Calculated properties

Ti3AlC4 (Pm-3m) was studied in DFT (r2SCAN), where its relative increase in electrical resistivity with temperature at 300 K equals 0.50 % per K, its electrical resistivity at 77 K equals 0.77 μΩ-cm, its electrical resistivity ρ at 300 K of a 8 nm wire oriented along the most favourable of the three axes equals 29 μΩ-cm, its electronic mean free path λ at T = 300 K weighted by contribution to the current equals 8.1 nm, its τ_Drude (300 K) equals 13 fs and its electronic thermal conductivity from the Wiedemann–Franz law at 300 K equals 43 W m⁻¹ K⁻¹. Ge substituting for Sn in Mg3RuPd2Sn3 (P-62m) (1 in 9) was studied in DFT (r2SCAN), where its a-axis length equals 7.559 Å, its c-axis length equals 3.325 Å, its average distance from the dopant site to its 4 nearest neighbors equals 2.608 Å and its atomic volume change ΔΩ/Ω0 equals -1.395 %. RbLi(BH4)2 (Cmc21) was studied in DFT (r2SCAN), where its energy above the convex hull equals 9 meV atom⁻¹, its cohesive energy per atom equals 3.19 eV per atom and its theoretical density equals 1.62 g cm⁻³. Within DFT (r2SCAN), cubic Fe2IrGa(210) surface (F-43m) is found to have an E_surf of 2.12 J/m2. Fe vacancy in FeAsS (P21/c) (in the growth that favours it most) was studied in r2SCAN with HSE06 band edges (remark: further charges may be stable), where its formation energy at the VBM for charge state +2 equals 2.16 eV, its formation energy at the VBM for charge state +1 equals 1.98 eV, its formation energy at the VBM for charge state 0 equals 2.71 eV, its formation energy at the VBM for charge state -1 equals 3.60 eV, its formation energy at the VBM for charge state -2 equals 4.95 eV and its formation energy at the VBM for charge state -3 equals 6.45 eV. Within DFT (r2SCAN), triclinic PbBiO(PO4) (P-1) is found to have a number of electrons in occupied 6p states per Bi atom of 1.4, an occupied Bi 6p band center relative to the valence band maximum of -3.53 eV, a number of electrons in occupied 3p states per P atom of 1.0, an occupied P 3p band center relative to the valence band maximum of -5.13 eV, a number of electrons in occupied 2p states per O atom of 5.0 and an occupied O 2p band center relative to the valence band maximum of -2.76 eV. monoclinic CaSn5Cl12 (C2/m) was studied in r2SCAN+rVV10, where its energy above the convex hull equals 84 meV atom⁻¹, its cohesive energy per atom equals 3.36 eV per atom, its theoretical density equals 3.37 g cm⁻³ and its DFT+SOC formation energy equals -1.390 eV per atom. tetragonal Be2ZnSe2Te (I-4m2) was studied in MS-B86bl (remark: doubtful: it includes the strain energy of another functional's geometry), where its ΔEf equals -0.60 eV per atom. Within DFT (r2SCAN), Sc2Pd2GaAl3 (Cm) is found to have a plasma frequency of 3.89 eV, a vF,rms of 4.88 ×10⁵ m/s, a λ × ρ0 of 17.2 ×10⁻¹⁶ Ω m², a lowest free-carrier plasma energy of 3.04 eV, a largest intraband plasma frequency of 4.58 eV and a resistivity–mean free path product along the best axis of 12.6 ×10⁻¹⁶ Ω m². Within r2SCAN+rVV10, orthorhombic La5Sn2Sb2 (Cmce) is found to have a number of electrons in occupied 5d states per La atom of 2.1, an occupied La 5d band center relative to the Fermi level of -1.95 eV, a number of electrons in occupied 4f states per La atom of 0.1, an occupied La 4f band center relative to the Fermi level of -1.57 eV, a number of electrons in occupied 5s states per Sn atom of 1.3 and an occupied Sn 5s band center relative to the Fermi level of -7.12 eV. TlBiI4 (C2/c) was studied in r2SCAN+rVV10, where its Vzz(Tl) equals 4.18 ×10²¹ V/m², its EFG asymmetry (Tl) equals 0.59, its Vzz(Bi) equals 1.44 ×10²¹ V/m², its EFG asymmetry (Bi) equals 0.57, its unsigned quadrupole coupling constant (QCC) of Bi equals 14.7 MHz and its highest Bi NQR frequency equals 2.38 MHz. Within DFT (r2SCAN), the Mössbauer hyperfine parameters of 119Sn in rhombohedral AlSnS2 (R-3m) is found to have a δ(Sn) relative to CaSnO3 or SnO2 of 3.00 mm/s, a Sn quadrupole splitting of -0.34 mm/s, a Vzz(Sn) of 4.16 ×10²¹ V/m² and an EFG asymmetry (Sn) of 0.00. Within DFT (r2SCAN), HfTi2IrAu2Al3 (Amm2) (remark: metallic, and in good metals electrons carry most of the heat) is found to have an electronic thermal conductivity from the Wiedemann–Franz law at 300 K of 11 W m⁻¹ K⁻¹, a Pugh's ratio B/G of 2.31, a longitudinal sound velocity of 4.88 km s⁻¹, a shear wave velocity of 2.55 km s⁻¹, an average acoustic velocity of 2.86 km s⁻¹, a Debye characteristic temperature of 332 K and a glass limit of κ_lat of 0.84 W m⁻¹ K⁻¹. Within r2SCAN+rVV10, cubic Ca6In2NS (Fm-3m) is found to have a rate of change of the band gap with pressure of -3.7 meV/GPa, a calculated band gap volume deformation potential of 0.17 eV, a calculated aV (lowest direct gap) of 0.17 eV, a fractional change in magnetic moment per fractional change in volume of 0.31 and an inverse volume compressibility of 45.8 GPa. Within DFT (r2SCAN), rhombohedral Zn2ScSbO6(0001) surface (R3) (remark: may be polar) is found to have an E_surf of 1.56 J/m2. Within DFT (LDA), orthorhombic NbW3 (Immm) (remark: without LO-TO splitting) is found to have a highest-frequency Γ mode without LO–TO splitting of 264 cm-1. Within HISS, Ta3Nb2Fe (Cmmm) (spins ferromagnetic) is found to have a calculated energy band gap of 0.00 eV. Within r2SCAN+rVV10, ZrSiS(001)/AlGaN2(010) [wurtzite (10-10)] (remark: this method failed a lab check: work of separation) is found to have an ideal work of separation of 0.729 J/m2. YNbNi10 (Pmmm) was studied in r2SCAN with spin–orbit coupling, where its local orbital moment on Nb for spin quantisation along the c axis equals -0.002 μB and its local orbital moment on Nb for spin quantisation along the a axis equals -0.003 μB. cubic Tl2TiBr6 (Fm-3m) was studied in r2SCAN+rVV10, where its energy above the convex hull equals 0.0 meV atom⁻¹, its cohesive energy per atom equals 3.27 eV per atom, its theoretical density equals 5.83 g cm⁻³ and its DFT+SOC formation energy equals -1.165 eV per atom. Y2NiIr3Ga4 (P-4m2) was studied in DFT (r2SCAN), where its ΔEf equals -0.75 eV per atom. CaScIr (P4/nmm) was studied in DFT (r2SCAN), where its Bader volume averaged over Ca sites equals 15.9 Å³, its Bader volume averaged over Sc sites equals 11.7 Å³ and its Bader volume averaged over Ir sites equals 42.3 Å³. Within PET-MAD-S 1.6 (machine-learned potential), monoclinic B4N3P (Cm) is found to have an average volume per atom of 7.3 Å^3/atom. Within GW (G0W0 from r2SCAN), monoclinic Sr2Sb2O2S3 (C2/m) is found to have a calculated energy band gap of 1.93 eV. As measured, Sr2Sb2O2S3 (P21/c) has a band gap of 2.44 eV (powder, diffuse reflectance).